Q: What does DFT-HSE06 give for K2TlPO4 (space group #44)?
A: The calculated energy band gap is 5.06 eV.

Q: What does DFT-HSE06 give for BaIrSn (space group #129)?
A: The volume per atom is 28.6 A^3/atom.

Q: What does DD-RSH-CAM give for a substitutional lithium impurity at the cadmium site (Li_Cd) in Hg3CdS4 (space group #31)?
A: The (+1/-1) thermodynamic transition level above the valence band edge is 0.49 eV and the (+1/-1) thermodynamic transition level below the conduction band edge is 0.63 eV.

Q: What does DFT-r2SCAN give for HfPo (space group #194)?
A: The DOS within ~0.4 eV of E_F is 0.386 states/eV per atom.

Q: What does DFT-r2SCAN give for Cs2PbSe2O8 (space group #166)?
A: The hole effective mass m_h* harmonically averaged over directions is 2.725 m0.

Task: estimate the DFT-r2SCAN result for BiRu2O6 (space group #162).
Answer: modulus of rigidity (G) 63.3 GPa, Young's modulus 166 GPa, Poisson coefficient 0.31, ρ_calc 7.31 g/cm3, bulk modulus 140 GPa and elastic anisotropy index Aᵁ 0.59

Q: What does DFT-r2SCAN give for Cs3EuF6 (space group #166)?
A: The volume per atom is 26.1 A^3/atom.

Q: What does r2SCAN+rVV10 give for As2Te5 (space group C2/m)?
A: The R(450 nm) is 60 %, the R(550 nm) is 54 %, the R(633 nm) is 51 % and the R(650 nm) is 51 %.

Q: What does r2SCAN+U give for MnSbO4 (space group #65)?
A: The mean on-site force constant Φ_ii of Mn is 306 N/m, the mean on-site force constant Φ_ii of Sb is 578 N/m and the mean on-site force constant Φ_ii of O is 242 N/m.

Q: What does PBEsol+DMFT give for a substitutional magnesium impurity at the chromium site (Mg_Cr) in L12 CrPt3 (1 in 8)?
A: The largest lasting magnetic moment of any d shell in the paramagnetic regime is 3.629 μB and the largest instantaneous d-shell magnetic moment is 3.847 μB.

Q: What does PBE0 give for InBrI2 (space group #2) (at 4 GPa)?
A: The calculated lowest direct bandgap is 2.616 eV.

Task: estimate the PBEsol+DMFT result for Rh2Co4AlGa5 (space group #139).
Answer: calculated energy band gap 0.00 eV

Q: What does DFT-PBEsol give for MgYLa2O (space group #123) (remark: without LO-TO splitting)?
A: The highest-frequency Γ mode without LO–TO splitting is 389 cm^-1.

Task: estimate the DFT-r2SCAN result for Hf3Sb (space group #82).
Answer: modulus of rigidity (G) 56.4 GPa, Young's modulus 147 GPa, Poisson coefficient 0.30, ρ_calc 12.3 g/cm3, bulk modulus 122 GPa and elastic anisotropy index Aᵁ 0.15
Measurements on it find a density of 12.37 g/cm³ (Fe3P type, X-ray density, X-ray powder diffraction).

Task: estimate the M06-HF result for tetradymite Bi2Te2S (+2.25% shear strain between [1-100] and [0001]).
Answer: calculated energy band gap 5.21 eV
Measurements on unstrained Bi2Te2S (R-3m) find a band gap of 0.22 eV (polycrystal, from the Seebeck coefficient against temperature).

Q: What does DFT-HSE06 give for C6H16CaN14O10 (space group #2)?
A: The calculated direct gap E_g^dir is 2.32 eV and the calculated band gap in the presence of spin-orbit coupling is 2.29 eV.